When MgTi2O2(PO4)2 (P21/c) is measured, the band gap is 3.37 eV (powder, diffuse reflectance). Calculations on MgTi2O2(PO4)2 (space group Fdd2, #43) with r2SCAN meta-GGA yield a calculated band gap of 3.45 eV.
Calculations on MgHgPb2P4 (space group I-4) with HSE06 hybrid DFT yield a calculated band gap of 0.32 eV.
Calculations on C12H10Eu2O16 (space group P-1, #2) with HSE06 hybrid DFT yield a calculated band gap of 2.75 eV.
Calculations on Na2HgMnBr6 (space group R3, #146) with HSE06 hybrid DFT yield a calculated band gap of 2.36 eV.
With r2SCAN+rVV10, we obtain for V2TiS4Se2 (space group P3m1, #156) (keeping the V2CrS4Se2 lattice) a calculated band gap of 0.00 eV.
With HSE06 hybrid DFT, we obtain for Rb2UHfO6 (space group Fm-3m, #225) a calculated band gap of 3.73 eV.
Calculations on Ba6RhS2Cl3 (space group C2/m, #12) with HSE06 hybrid DFT yield a calculated band gap of 0.00 eV.
Calculations on SnH3Cl (space group Cmc21, #36) with r2SCAN+D3(BJ) yield a calculated band gap of 4.84 eV.